{"formula": "Cu2K3O4", "sg": "Cmcm, no. 63", "case": "evaluated at temperature T = 300 K", "xc": "DFT (r2SCAN)", "median vg of heat-carrying phonons along the κ_max direction [km s⁻¹]": 2.1, "median lifetime of the phonons responsible for heat conduction along the easiest heat-flow direction [ps]": 2.0}
{"formula": "YKS2", "sg": "P-3m1, no. 164", "case": "lattice parameters set to KBiS2 values", "xc": "HSE06+BSE", "lowest direct exciton binding energy [eV]": 0.627, "E_opt (first bright exciton) [eV]": 3.517, "lowest photon energy hν with α ≥ 10 μm⁻¹ [eV]": 3.400, "R(589 nm) [%]": 16.71, "589 nm refractive index": 2.383}
{"formula": "BaZn2(AsO4)2", "sg": "P21/c", "case": "N on O's site, site 4e at 0.24 0.08 0.82, in the growth that favours it most", "xc": "r²SCAN with HSE06 band edges", "defect formation energy of the +1 charge state for EF at the valence band edge [eV]": 2.71, "defect formation energy of the 0 charge state for EF at the valence band edge [eV]": 3.75, "defect formation energy of the -1 charge state for EF at the valence band edge [eV]": 6.57}
{"formula": "ZrHf2Ca3P6", "sg": "C2/m, no. 12", "xc": "DFT (r2SCAN)", "worst-axis ρ0λ [×10⁻¹⁶ Ω m²]": 88.7}
{"formula": "Nb6C5N", "sg": "P-31m, no. 162", "xc": "PET-OMAD-S (machine-learned potential)", "incompressibility [GPa]": 287}
{"formula": "GaW2C(10-11) surface", "sg": "P63/mmc, no. 194", "xc": "DFT (r2SCAN)", "surface energy σ [J m⁻²]": 1.84}
{"formula": "ZrMn2Pt9", "sg": "P4/mmm", "xc": "DFT (r2SCAN)", "magnetic moment [μB/atom]": 0.78}
{"formula": "PtNiMnV", "sg": "Pmmm, no. 47", "xc": "DFT (r2SCAN)", "V 3d PDOS at EF (states/eV/V atom)": 1.03, "Mn 3d PDOS at EF (states/eV/Mn atom)": 0.18, "Ni 3d PDOS at EF (states/eV/Ni atom)": 0.34, "Pt 5d PDOS at EF (states/eV/Pt atom)": 0.14}
{"formula": "Sn2SrCs2Se4", "sg": "C2/m, no. 12", "xc": "DFT (r2SCAN)", "volume per atom [Å3/atom]": 35.5}
{"formula": "BaCuCO3F2", "sg": "Pbcm, no. 57", "xc": "r²SCAN shifted to the HSE06 gap", "threshold energy for direct absorption of 1 per micrometer [eV]": 4.00, "calculated offset of the absorption onset above the band gap [eV]": 0.01, "direct-transition absorption coefficient α(589 nm) [per μm]": 0.00, "ideal solar cell efficiency for a 0.5 μm thick absorber with direct absorption only [%]": 0.0}
{"formula": "NaLiCeS3", "sg": "P21/m", "xc": "DFT (r2SCAN)", "enthalpy of formation [eV/atom]": -1.75}
{"formula": "Ga2V3HfN2", "sg": "P3m1, no. 156", "xc": "PBEsol+DMFT", "largest paramagnetic-state d-shell local moment at long times [Bohr magnetons]": 0.482, "max. instantaneous d moment [Bohr magnetons]": 1.890}
{"formula": "In2Au2AgNi", "sg": "P3m1, no. 156", "xc": "WC", "volume per atom [Å3/atom]": 17.5}
{"formula": "AlGaTeS", "sg": "R3m, no. 160", "xc": "G₀W₀@r²SCAN (with r²SCAN's spin-orbit coupling added)", "calculated direct QP gap (G₀W₀+SOC) [eV]": 1.75, "calculated Eg,dir − Eg (G0W0+SOC) [eV]": 0.35}
{"formula": "Fe2N", "sg": "P-1, no. 2", "experimental value": "Fe2N (ζ, Pbcn): saturation moment per atom = 0.033 μB (0 K)", "xc": "DFT (r2SCAN)", "spontaneous magnetization [T]": 1.19, "spin polarization of the density of states at the Fermi level [%]": -33}
{"formula": "NbAg3S4", "sg": "P-43m, no. 215", "case": "P_S", "xc": "r²SCAN+rVV10 with HSE06 band edges", "E_ZPL (electron capture, initial charge 0) [eV]": 1.54, "dFC (electron capture, initial charge state 0) [eV]": 0.07, "PL band maximum ħω_max for radiative capture of a CBM electron in charge state 0 [eV]": 1.48, "emission linewidth at 300 K for electron capture by the 0 charge state [eV]": 0.14}
{"formula": "LiSr2LaSe4", "sg": "P2/m", "xc": "PET-OMat-S (machine-learned potential)", "enthalpy of formation [eV/atom]": -1.87}
{"formula": "Sr5O14P3", "sg": "P63/m, no. 176", "case": "evaluated at temperature T = 300 K", "xc": "DFT (r2SCAN)", "remark": "metallic, and in good metals electrons carry most of the heat; the lattice part leaves out scattering by electrons, so may be too high", "lattice contribution to the thermal conductivity [W m-1 K-1]": 1.6, "phonon thermal conductivity of the isotopically pure crystal [W m-1 K-1]": 1.6, "lattice thermal conductivity at a grain size of 100 nm [W m-1 K-1]": 1.3, "phonon thermal diffusivity Dph [mm²/s]": 0.71, "isochoric heat capacity Cv [MJ/(m³ K)]": 2.18, "heat-capacity-weighted anharmonic linewidth-to-frequency ratio in percent": 5.1}
{"formula": "a-(SiO2)0.668(Li2O)0.332", "xc": "r²SCAN+rVV10", "remark": "a learned potential made the glass; this method failed its lab check; its conductivities tend to be low", "AF thermal conductivity at 300 K [W m-1 K-1]": 1.06, "thermal diffusivity κ/(ρc) at 300 K [mm²/s]": 0.472}
{"formula": "SnUS3", "sg": "Pnma, no. 62", "xc": "r²SCAN+rVV10", "volume per atom [Å3/atom]": 27.2}
{"formula": "MnBi2CaO6", "sg": "R3, no. 146", "xc": "r²SCAN+U and HSE06", "elastic stiffness constant C11 [GPa]": 171, "elastic stiffness constant C12 [GPa]": 129, "elastic stiffness constant C13 [GPa]": 55.5, "elastic stiffness constant C33 [GPa]": 122, "elastic stiffness constant C44 [GPa]": 37.2, "elastic stiffness constant C14 [GPa]": -12.7}
{"formula": "Ga9Ir2Sc3", "sg": "Immm, no. 71", "xc": "DFT (r2SCAN)", "abs. cross section per particle volume (small sphere in water, 400–700 nm) [μm²/μm³]": 11, "abs. cross section per particle volume (small sphere in water, 700–1350 nm) [μm²/μm³]": 3.6}
{"formula": "Cu2NaRb3Cl8", "sg": "C2/m, no. 12", "xc": "hybrid DFT (HSE06)", "maximum magnitude of the atomic-sphere moment μ(Cu) [Bohr magnetons]": 0.69}
{"formula": "ordered In0.75Ga0.25N", "sg": "Cm, no. 8", "case": "Va_In, 2a site at (0, 0, 0)", "xc": "r²SCAN with HSE06 band edges", "remark": "further charges may be stable", "zero-phonon line for hole capture in charge state +2 [eV]": 0.70}
{"formula": "V2Ni2O7", "sg": "C2/m, no. 12", "xc": "r²SCAN+U shifted to the HSE06 gap", "long-wavelength refractive index": 2.27, "ε_inf": 5.14, "589 nm refractive index": 2.40, "optical birefringence (λ → ∞)": 0.085, "Δn(589 nm)": 0.100, "Abbe number": 12}
{"formula": "Ti2MnGeO6", "sg": "R3, no. 146", "xc": "hybrid DFT (HSE06)", "ε_inf": 5.88, "index of refraction": 2.42, "Δn": 0.186, "sub-gap reflectivity R": 0.173, "electronic polarizability volume [Å³ per formula unit]": 17.3}
{"formula": "Ta2MnRu", "sg": "Fm-3m", "xc": "DFT (r2SCAN)", "CIE L*": 80, "redness (a*)": -1, "CIELAB b* (+ yellow, − blue)": -2, "chroma C*": 3}
{"formula": "Pb2LiSbSe4", "sg": "Imma, no. 74", "xc": "r²SCAN+rVV10", "selenium 4p occupation number per atom": 4.6, "barycentre of the filled part of the Se 4p band referenced to the Fermi energy [eV]": -2.77}
{"formula": "ZnNi7Co4", "sg": "P4/mmm, no. 123", "case": "u: 6.3, j: 0.84, double counting: fixed, kelvin: 600", "xc": "PBEsol+DMFT at 600 K with U = 6.3 eV, J = 0.84 eV and a fixed double counting, paramagnetic", "paramagnetic DMFT band gap [eV]": 0.0, "DMFT mass enhancement": 2.10, "Sommerfeld parameter γ per f.u. in dynamical mean-field theory (DMFT) [mJ/(mol K²)]": 184.1, "largest long-lived local moment along one axis in paramagnetic DMFT [Bohr magnetons]": 1.00, "largest DMFT instantaneous local moment m_inst along the spin quantisation axis [Bohr magnetons]": 1.67}
{"formula": "Zn8Ir4Sr", "sg": "I4/mmm, no. 139", "xc": "DFT (r2SCAN)", "CIE L*": 73, "redness (a*)": 6, "CIELAB b* (+ yellow, − blue)": 9, "chroma C*": 10}
{"formula": "BiAgGeTe3", "sg": "Imm2, no. 44", "xc": "r²SCAN+rVV10", "electric field gradient (EFG) Vzz at silver nuclei [×10²¹ V/m²]": -1.97, "EFG asymmetry parameter η at the Ag site": 0.11, "electric field gradient (EFG) Vzz at bismuth nuclei [×10²¹ V/m²]": 3.90, "EFG asymmetry parameter η at the Bi site": 0.52, "magnitude of the Bi quadrupole coupling constant [MHz]": 39.8, "highest zero-field quadrupole resonance frequency of the Bi nuclei [MHz]": 6.48}
{"formula": "InMnNi2", "sg": "Fm-3m, no. 225", "experimental value": "ordered moment = 3.7 μB (for Mn, 15 K, XMCD), saturation moment per atom = 1.085 μB (low-temperature magnetization)", "xc": "DFT (r2SCAN)", "maximum local magnetic moment [Bohr magnetons]": 3.85, "spontaneous magnetization [T]": 1.03, "absolute DOS spin polarization at EF [%]": 58, "ferromagnetic stabilization energy relative to the lowest competing magnetic order [meV per magnetic atom]": 31}